With r2SCAN meta-GGA, we obtain for TlAgSe [P4/nmm] (remark: without LO-TO splitting) a top zone-centre optical mode of 143 cm-1. Calculations on Na2Cd(PO4)F [Pnma] with r2SCAN meta-GGA yield a m*_DOS (electrons) of 0.49 m₀, a 300 K effective density of conduction-band states NC of 8.5e+18 per cm³, a ΔE to next CB of 0.79 eV, an effective mass of a hole (m*h) of 2.2 m₀, a valence band DOS mass of 5.2 m₀ and an effective density of states in the valence band at room temperature of 3e+20 per cm³. Calculations on WMoSe4 [P-6m2] with r²SCAN+rVV10 yield a maximum phonon frequency of 355 cm-1, a phonon band centre of 197 cm-1, a ΘD from the first moment of the phonon DOS of 378 K, a largest frequency gap in the phonon band structure of 0 cm-1, a zero-point energy correction of 36.7 meV atom⁻¹ and a specific heat capacity at constant volume cV (T = 298 K) of 0.231 kJ/(kg K). With r2SCAN meta-GGA, we obtain for strontium zinc tungstate [P21/c] (temp. 300 K) a median mean free path of heat-carrying phonons of 8.4 nm, a median heat-carrier speed of 2.4 km s⁻¹ and a median lifetime of the phonons responsible for heat conduction of 3.7 ps. Calculations on a substitutional S impurity at the O site (S_O) in amorphous La2Si2O7 with HSE06 hybrid DFT (remark: this method failed its lab check; a learned potential made the glass) yield a standard deviation of the (+2/+1) trap level above EV among sites of 0.40 eV, a standard deviation of the (+1/0) trap level above EV among sites of 0.32 eV, a standard deviation of the (0/-1) trap level above EV among sites of 0.25 eV and a standard deviation of the (+2/0) trap level above EV among sites of 0.32 eV. With r2SCAN meta-GGA, we obtain for V2MoSi6 [C222] a second-order elastic constant C44 of 158 GPa, a second-order elastic constant C55 of 156 GPa and a second-order elastic constant C66 of 171 GPa. Experiment gives Ca2V2O7 (P-1) a = 6.667, b = 6.92, c = 7.016 Å (X-ray diffraction, on the paper's own axes). Calculations on calcium pyrovanadate [P-1] (-1.5% [010] uniaxial strain) with r2SCAN meta-GGA yield a lattice parameter a of 6.666 angstrom, a lattice parameter b of 6.840 angstrom, a cell length c of 7.027 angstrom, a calculated density of 3.418 g cm⁻³, a mean NN distance of 1.815 angstrom and a shortest V–neighbor distance in the first coordination shell of 1.649 angstrom. Calculations on Y2Ni2O7 [Fd-3m] with r²SCAN+U yield a V/N of 11 A^3/atom. Calculations on BaCuSn2 [Cmcm] with r2SCAN meta-GGA yield a C_abs/V of a small sphere in water (400–700 nm) of 11 μm²/μm³ and a C_abs/V of a small sphere in water (700–1350 nm) of 5.8 μm²/μm³. With r2SCAN meta-GGA, we obtain for CsCdSb [P63mc] (remark: doubtful: the gap is so narrow that the bands may be inverted) a harmonic mean of the directional hole effective masses of 0.103 m₀. Calculations on free holes in Ca2As [I4/mmm] with r²SCAN + spin-orbit coupling (remark: The undoped crystal's own electrons and holes change the coefficient by 10 μV/K or more up to 10²¹ per cm³ at 300 K, up to 10²¹ at 600 K and up to 10²¹ at 900 K, and the second set's often at heavier doping and lower temperature too. Those values, of which some even have their sign reversed, hang on the overlap, and on giving electrons and holes the same relaxation time. r2SCAN can close a real gap. HSE06 gives these bands a gap of 0.39 eV) yield a Seebeck coefficient S at room temperature and doping concentration 1e+18 cm⁻³ of -16 μV/K, a Seebeck coefficient S at room temperature and doping concentration 1e+19 cm⁻³ of -14 μV/K, a Seebeck coefficient S at room temperature and doping concentration 1e+20 cm⁻³ of 7 μV/K and a Seebeck coefficient S at room temperature and doping concentration 1e+21 cm⁻³ of 57 μV/K. Calculations on theta-alumina with r2SCAN meta-GGA yield a second-order elastic constant C44 of 82.2 GPa, a second-order elastic constant C55 of 113 GPa, a second-order elastic constant C66 of 133 GPa, a second-order elastic constant C15 of -30.5 GPa, a second-order elastic constant C25 of 15.9 GPa and a second-order elastic constant C35 of 17.2 GPa.